DFT results

[PBEsol] B20 CoSi in P2_13: K0 = 242 GPa; vs expt.: bulk modulus = 207 GPa